Calculated properties

[r2SCAN+U] monoclinic NiMg₄O₅ in C2/m, #12, at 300 K: lattice contribution to the thermal conductivity = 25 W m⁻¹ K⁻¹, isotopically pure lattice thermal conductivity = 27 W m⁻¹ K⁻¹, κ_lat (grain size 100 nm) = 14 W m⁻¹ K⁻¹, lattice thermal diffusivity αL = 7.5 mm²/s, volumetric specific heat at constant volume = 3.35 MJ/(m³ K), heat-capacity-weighted anharmonic phonon linewidth as a percentage of frequency = 0.85
[r2SCAN+U] rhombohedral SnZrNi₂O₆ in R3, #146, at 600 K: lattice thermal conductivity κL in the a direction = 5.8 W m⁻¹ K⁻¹, b-axis lattice thermal conductivity = 5.8 W m⁻¹ K⁻¹, LTC along the c-axis = 6.5 W m⁻¹ K⁻¹
[DFT (r2SCAN)] monoclinic AuAgSe₄ in P2/c, #13, at 600 K: lattice contribution to the thermal conductivity = 0.71 W m⁻¹ K⁻¹, isotopically pure lattice thermal conductivity = 0.71 W m⁻¹ K⁻¹, κ_lat (grain size 100 nm) = 0.58 W m⁻¹ K⁻¹, lattice thermal diffusivity αL = 0.41 mm²/s, volumetric specific heat at constant volume = 1.71 MJ/(m³ K), heat-capacity-weighted anharmonic phonon linewidth as a percentage of frequency = 7.6
[r2SCAN+rVV10] rhombohedral HfSc₃Rb₃Se₈ in R3̄m, #166, at 600 K: lattice contribution to the thermal conductivity = 1.0 W m⁻¹ K⁻¹, isotopically pure lattice thermal conductivity = 1.0 W m⁻¹ K⁻¹, κ_lat (grain size 100 nm) = 0.85 W m⁻¹ K⁻¹, lattice thermal diffusivity αL = 0.69 mm²/s, volumetric specific heat at constant volume = 1.45 MJ/(m³ K), heat-capacity-weighted anharmonic phonon linewidth as a percentage of frequency = 4.4
[DFT (r2SCAN)] Na3AgS2 in Ibam, at 300 K: lattice thermal conductivity κL in the a direction = 1.9 W m⁻¹ K⁻¹, b-axis lattice thermal conductivity = 1.8 W m⁻¹ K⁻¹, LTC along the c-axis = 1.8 W m⁻¹ K⁻¹
[DFT (r2SCAN)] monoclinic BaCuTe₂O₆ in C2/c, #15, at 300 K: lattice contribution to the thermal conductivity = 1.8 W m⁻¹ K⁻¹, isotopically pure lattice thermal conductivity = 1.8 W m⁻¹ K⁻¹, κ_lat (grain size 100 nm) = 1.5 W m⁻¹ K⁻¹, lattice thermal diffusivity αL = 0.99 mm²/s, volumetric specific heat at constant volume = 1.86 MJ/(m³ K), heat-capacity-weighted anharmonic phonon linewidth as a percentage of frequency = 2.9
[r2SCAN+rVV10] orthorhombic InYBa₂S₅ in Cmc2₁, #36, at 600 K: lattice contribution to the thermal conductivity = 1.1 W m⁻¹ K⁻¹, isotopically pure lattice thermal conductivity = 1.1 W m⁻¹ K⁻¹, κ_lat (grain size 100 nm) = 0.96 W m⁻¹ K⁻¹, lattice thermal diffusivity αL = 0.74 mm²/s, volumetric specific heat at constant volume = 1.54 MJ/(m³ K), heat-capacity-weighted anharmonic phonon linewidth as a percentage of frequency = 3.9
[DFT (r2SCAN)] MgCrSe2 in P4/mmm, at 300 K (remark: metallic, and in good metals electrons carry most of the heat; the lattice part leaves out scattering by electrons, so may be too high): lattice contribution to the thermal conductivity = 7.1 W m⁻¹ K⁻¹, isotopically pure lattice thermal conductivity = 7.4 W m⁻¹ K⁻¹, κ_lat (grain size 100 nm) = 4.5 W m⁻¹ K⁻¹, lattice thermal diffusivity αL = 3.6 mm²/s, volumetric specific heat at constant volume = 2.00 MJ/(m³ K), heat-capacity-weighted anharmonic phonon linewidth as a percentage of frequency = 2.1
[DFT (r2SCAN)] marcasite-type RuP2 in Pnnm, at 300 K: lattice contribution to the thermal conductivity = 40 W m⁻¹ K⁻¹, isotopically pure lattice thermal conductivity = 44 W m⁻¹ K⁻¹, κ_lat (grain size 100 nm) = 21 W m⁻¹ K⁻¹, lattice thermal diffusivity αL = 17 mm²/s, volumetric specific heat at constant volume = 2.35 MJ/(m³ K), heat-capacity-weighted anharmonic phonon linewidth as a percentage of frequency = 0.37
[r2SCAN+rVV10] orthorhombic Ba₃Sb₂O in Pbam, #55, at 300 K: lattice thermal conductivity κL in the a direction = 1.1 W m⁻¹ K⁻¹, b-axis lattice thermal conductivity = 0.88 W m⁻¹ K⁻¹, LTC along the c-axis = 1.5 W m⁻¹ K⁻¹
[r2SCAN+rVV10] monoclinic Bi₃Ca₈Sb₃ in C2, #5, at 600 K (remark: metallic, and in good metals electrons carry most of the heat; the lattice part leaves out scattering by electrons, so may be too high): lattice contribution to the thermal conductivity = 0.57 W m⁻¹ K⁻¹, isotopically pure lattice thermal conductivity = 0.57 W m⁻¹ K⁻¹, κ_lat (grain size 100 nm) = 0.51 W m⁻¹ K⁻¹, lattice thermal diffusivity αL = 0.42 mm²/s, volumetric specific heat at constant volume = 1.34 MJ/(m³ K), heat-capacity-weighted anharmonic phonon linewidth as a percentage of frequency = 6.0
[r2SCAN+U] rhombohedral CaMnB₂O₆ in R3̄, #148, at 300 K: lattice thermal conductivity κL in the a direction = 16 W m⁻¹ K⁻¹, b-axis lattice thermal conductivity = 16 W m⁻¹ K⁻¹, LTC along the c-axis = 8.7 W m⁻¹ K⁻¹
[DFT (r2SCAN)] tetragonal ScBaS₂F in P4/mmm, #123, at 300 K: lattice contribution to the thermal conductivity = 4.6 W m⁻¹ K⁻¹, isotopically pure lattice thermal conductivity = 4.6 W m⁻¹ K⁻¹, κ_lat (grain size 100 nm) = 3.7 W m⁻¹ K⁻¹, lattice thermal diffusivity αL = 2.6 mm²/s, volumetric specific heat at constant volume = 1.75 MJ/(m³ K), heat-capacity-weighted anharmonic phonon linewidth as a percentage of frequency = 3.4
[DFT (r2SCAN)] monoclinic TaScO₄ in P2₁/c, #14, at 300 K: lattice thermal conductivity κL in the a direction = 7.2 W m⁻¹ K⁻¹, b-axis lattice thermal conductivity = 8.4 W m⁻¹ K⁻¹, LTC along the c-axis = 11 W m⁻¹ K⁻¹
[r2SCAN+U+rVV10] CsW3Br3Cl4 in P-31c, at 300 K: lattice thermal conductivity κL in the a direction = 0.31 W m⁻¹ K⁻¹, b-axis lattice thermal conductivity = 0.31 W m⁻¹ K⁻¹, LTC along the c-axis = 0.27 W m⁻¹ K⁻¹
[r2SCAN+rVV10] hexagonal AgLa₃GeTe₇ in P6₃, #173, at 300 K: lattice thermal conductivity κL in the a direction = 1.0 W m⁻¹ K⁻¹, b-axis lattice thermal conductivity = 1.0 W m⁻¹ K⁻¹, LTC along the c-axis = 1.2 W m⁻¹ K⁻¹
[DFT (r2SCAN)] orthorhombic Cr₂CoSeS₃ in Imm2, #44, at 300 K: lattice thermal conductivity κL in the a direction = 18 W m⁻¹ K⁻¹, b-axis lattice thermal conductivity = 18 W m⁻¹ K⁻¹, LTC along the c-axis = 16 W m⁻¹ K⁻¹
[DFT (r2SCAN)] rhombohedral InMg₂BiO₆ in R3, #146, at 600 K: lattice thermal conductivity κL in the a direction = 4.8 W m⁻¹ K⁻¹, b-axis lattice thermal conductivity = 4.8 W m⁻¹ K⁻¹, LTC along the c-axis = 5.0 W m⁻¹ K⁻¹
[DFT (r2SCAN)] SrRu2O6 in P-31m, at 300 K: lattice thermal conductivity κL in the a direction = 8.7 W m⁻¹ K⁻¹, b-axis lattice thermal conductivity = 8.7 W m⁻¹ K⁻¹, LTC along the c-axis = 3.9 W m⁻¹ K⁻¹
[DFT (r2SCAN)] tetragonal MgBaPF in P4/nmm, #129, at 600 K: lattice contribution to the thermal conductivity = 2.8 W m⁻¹ K⁻¹, isotopically pure lattice thermal conductivity = 2.8 W m⁻¹ K⁻¹, κ_lat (grain size 100 nm) = 2.1 W m⁻¹ K⁻¹, lattice thermal diffusivity αL = 1.5 mm²/s, volumetric specific heat at constant volume = 1.82 MJ/(m³ K), heat-capacity-weighted anharmonic phonon linewidth as a percentage of frequency = 3.2
[DFT (r2SCAN)] ZnTiN2 in I-42d, at 600 K: lattice thermal conductivity κL in the a direction = 12 W m⁻¹ K⁻¹, b-axis lattice thermal conductivity = 12 W m⁻¹ K⁻¹, LTC along the c-axis = 14 W m⁻¹ K⁻¹
[r2SCAN+U] triclinic MnMgB₂O₅ in P1̄, #2, at 300 K: lattice thermal conductivity κL in the a direction = 6.2 W m⁻¹ K⁻¹, b-axis lattice thermal conductivity = 5.0 W m⁻¹ K⁻¹, LTC along the c-axis = 4.5 W m⁻¹ K⁻¹
[DFT (r2SCAN)] monoclinic HfS₂ in P2₁/m, #11, at 600 K: lattice contribution to the thermal conductivity = 4.2 W m⁻¹ K⁻¹, isotopically pure lattice thermal conductivity = 4.3 W m⁻¹ K⁻¹, κ_lat (grain size 100 nm) = 3.0 W m⁻¹ K⁻¹, lattice thermal diffusivity αL = 2.1 mm²/s, volumetric specific heat at constant volume = 2.01 MJ/(m³ K), heat-capacity-weighted anharmonic phonon linewidth as a percentage of frequency = 2.7
[DFT (r2SCAN)] orthorhombic ScCuSrSe₂S in Cmcm, #63, at 600 K: lattice contribution to the thermal conductivity = 1.5 W m⁻¹ K⁻¹, isotopically pure lattice thermal conductivity = 1.5 W m⁻¹ K⁻¹, κ_lat (grain size 100 nm) = 1.3 W m⁻¹ K⁻¹, lattice thermal diffusivity αL = 0.80 mm²/s, volumetric specific heat at constant volume = 1.89 MJ/(m³ K), heat-capacity-weighted anharmonic phonon linewidth as a percentage of frequency = 5.8
[DFT (r2SCAN)] ZnBe3Te4 in P-43m, at 600 K: lattice contribution to the thermal conductivity = 11 W m⁻¹ K⁻¹, isotopically pure lattice thermal conductivity = 11 W m⁻¹ K⁻¹, κ_lat (grain size 100 nm) = 6.0 W m⁻¹ K⁻¹, lattice thermal diffusivity αL = 6.5 mm²/s, volumetric specific heat at constant volume = 1.66 MJ/(m³ K), heat-capacity-weighted anharmonic phonon linewidth as a percentage of frequency = 1.4
[r2SCAN+rVV10] MgBeTe2 in I-42d, at 300 K: lattice thermal conductivity κL in the a direction = 16 W m⁻¹ K⁻¹, b-axis lattice thermal conductivity = 16 W m⁻¹ K⁻¹, LTC along the c-axis = 14 W m⁻¹ K⁻¹
[DFT (r2SCAN)] Ag2TeO5 in Cc, at 300 K: lattice contribution to the thermal conductivity = 1.5 W m⁻¹ K⁻¹, isotopically pure lattice thermal conductivity = 1.5 W m⁻¹ K⁻¹, κ_lat (grain size 100 nm) = 1.3 W m⁻¹ K⁻¹, lattice thermal diffusivity αL = 0.61 mm²/s, volumetric specific heat at constant volume = 2.40 MJ/(m³ K), heat-capacity-weighted anharmonic phonon linewidth as a percentage of frequency = 3.9
[DFT (r2SCAN)] α-ZnP₂ in P4₃2₁2, #96, at 300 K: lattice contribution to the thermal conductivity = 20 W m⁻¹ K⁻¹, isotopically pure lattice thermal conductivity = 20 W m⁻¹ K⁻¹, κ_lat (grain size 100 nm) = 5.2 W m⁻¹ K⁻¹, lattice thermal diffusivity αL = 11 mm²/s, volumetric specific heat at constant volume = 1.81 MJ/(m³ K), heat-capacity-weighted anharmonic phonon linewidth as a percentage of frequency = 0.75; vs expt.: thermal conductivity 14 W/(m K) (single crystal, 300 K)
[DFT (r2SCAN)] monoclinic UAg₂Tl₂S₄ in C2/m, #12, at 300 K: lattice contribution to the thermal conductivity = 0.49 W m⁻¹ K⁻¹, isotopically pure lattice thermal conductivity = 0.49 W m⁻¹ K⁻¹, κ_lat (grain size 100 nm) = 0.45 W m⁻¹ K⁻¹, lattice thermal diffusivity αL = 0.30 mm²/s, volumetric specific heat at constant volume = 1.61 MJ/(m³ K), heat-capacity-weighted anharmonic phonon linewidth as a percentage of frequency = 6.8
[DFT (r2SCAN)] ferroelectric LiTaO3 in R3c, at 600 K: lattice contribution to the thermal conductivity = 3.4 W m⁻¹ K⁻¹, isotopically pure lattice thermal conductivity = 3.4 W m⁻¹ K⁻¹, κ_lat (grain size 100 nm) = 2.9 W m⁻¹ K⁻¹, lattice thermal diffusivity αL = 0.92 mm²/s, volumetric specific heat at constant volume = 3.63 MJ/(m³ K), heat-capacity-weighted anharmonic phonon linewidth as a percentage of frequency = 6.9
[r2SCAN+rVV10] trigonal Gd₂GeCl₂ in P3̄m1, #164, at 600 K: lattice contribution to the thermal conductivity = 2.8 W m⁻¹ K⁻¹, isotopically pure lattice thermal conductivity = 2.8 W m⁻¹ K⁻¹, κ_lat (grain size 100 nm) = 2.2 W m⁻¹ K⁻¹, lattice thermal diffusivity αL = 1.8 mm²/s, volumetric specific heat at constant volume = 1.53 MJ/(m³ K), heat-capacity-weighted anharmonic phonon linewidth as a percentage of frequency = 2.6
[DFT (r2SCAN)] orthorhombic Nd₂SiO₄Se in Pbcm, #57, at 300 K: lattice thermal conductivity κL in the a direction = 2.3 W m⁻¹ K⁻¹, b-axis lattice thermal conductivity = 3.2 W m⁻¹ K⁻¹, LTC along the c-axis = 2.1 W m⁻¹ K⁻¹